Simulation summary

compound	symmetry	lab value	functional	B_0 [GPa]
Bi1 In1 Nb4	I4mm	-	r2SCAN+rVV10	104
tetragonal Ruddlesden–Popper La4Ni3O10	-	La4Ni3O10 (monoclinic trilayer Ruddlesden-Popper, P21/c): bulk modulus 188 GPa (powder, 300 K, high-pressure synchrotron XRD)	r2SCAN+U	178
Nb3Co2Al3	P-62m	-	PET-OMat-S (machine-learned potential)	155
Rh2 Ru1 V1	P4/mmm	-	r²SCAN	288
ordered Ag5Si0.5Ge0.5	Imm2	-	GGA-PBEsol	117
Al1 Cu1 Nb2 Zn2	Cmcm	-	r²SCAN	163
As2 Ba1 Cu6	P4/mmm	-	r²SCAN	76
Al3 La2 Pt4 Sc1	P-4m2	-	r²SCAN	114
O'3-NaNiO2	-	bulk modulus 119.6 GPa (monoclinic Jahn-Teller distorted layered, 290 K, high-pressure neutron powder diffraction)	HSE06+D3, Reuss's bound, as under hydrostatic pressure	138
La1 Ru1 Si3	I4mm	-	LDA	130
Pd5 Si1 Ti1	P4/mmm	-	r²SCAN	190
Ga2 In5 Sn1	P-1	-	r²SCAN	44
Ag1 In1 Y2	Fm-3m	-	r²SCAN	68
Pu1 Se1	R-3m	Pu1 Se1 (Fm-3m): bulk modulus 98 GPa	r²SCAN	64
Cu1 Mn1 S4 Zn2	I-42m	-	r²SCAN	75
Al2 Cu4 Ti3	P-3m1	-	r²SCAN	140
In1 V5	Cmmm	-	PET-MAD-S 1.6 (machine-learned potential)	156
F5 Ge1 Sb1	P1	-	r2SCAN+rVV10	17
Ga2STe2	Cm	-	PET-OMat-S (machine-learned potential)	21
Ba1 F1 Ge1 In1	P4/nmm	-	r2SCAN+rVV10	48
trechmannite AgAsS2	-	-	r²SCAN	32
Nb4InC2P	P-6m2	-	PET-MAD-S 1.6 (machine-learned potential)	154
In1 O4 Os1	P2/c	-	r²SCAN	193
Au1 Br6 Zr1	P-1	-	rVV10	25
Ca1 La3 Y3	P-1	-	r²SCAN	28
Al2 Ge1 Ti6	P-62m	-	r²SCAN	121
BaSr3Cu4	P3m1	-	r2SCAN+rVV10	24
F4 Rb2 S2 Te1	C2/m	-	GGA-PBEsol	10
In4P3Sb	Pmm2	-	GGA-PBEsol	58
ScZr2Ru3	P4/mmm	-	r²SCAN	179
K2UF6	P-62m	-	PET-OMat-S (machine-learned potential)	45
MgCr3O9	Cc	-	r2SCAN+U	24